* rhombohedral BeHgS2 (space group No. 160), +2.4% uniaxial deformation along [0001]: LAK mean electron effective mass 0.18 m_e
* orthorhombic Rb2SbCl2F3 (space group No. 36): DD-r2SCANH with spin-orbit coupling computed band gap 7.34 eV
* rhombohedral Ca2Zr3O8 (space group No. 166): r2SCAN density 4.27 g/cm³, energy above competing phases 72 meV/atom, cohesive energy 6.94 eV/atom
* cubic Na32PdO15 (space group No. 229): r2SCAN density 2.59 g/cm³, energy above competing phases 41 meV/atom, cohesive energy 2.93 eV/atom
* orthorhombic PdZnPb8 (space group No. 21), ε_biax = +2.4% in the (010) plane, all other strains zero: PET-OMAD-S (machine-learned potential) energy relative to the unstrained cell 7.880 meV/atom, mean in-plane stress, positive in tension 1.765 GPa
* rhombohedral Ba4Ti3GeO12 (space group No. 160): r2SCAN density 6.28 g/cm³, energy above competing phases 39 meV/atom, cohesive energy 6.15 eV/atom
* rhombohedral Al4C3 (space group No. 166), +0.8% uniaxial deformation along [0001]: PBEsol shear modulus (Hill average) 113.0 GPa, Young's modulus (Hill average) 275.0 GPa, elastic constant C11 329.6 GPa, elastic constant C12 119.2 GPa, elastic constant C13 51.18 GPa
* cubic MoRuSi (space group No. 216): r2SCAN formation energy -0.28 eV/atom
* D022 NbPd3 (space group I4/mmm): r2SCAN volume 15.3 Å³/atom; vs observed: volume = 14.90 Å³/atom (diffraction)
* hexagonal RuCu (space group No. 187): PET-MAD-S 1.6 (machine-learned potential) formation energy 0.29 eV/atom
* hexagonal Li3P (space group P63/mmc), +2% biaxial strain in the (11-20) plane, other dimensions held: PBEsol hole mass (harmonic mean over directions) 0.585 m_e, energy relative to the unstrained cell 3.243 meV/atom, mean in-plane stress, positive in tension 1.943 GPa
* tetragonal Ga4PAsSb2 (space group No. 121): PET-OMat-S+D3(BJ) (machine-learned potential) bulk modulus 60 GPa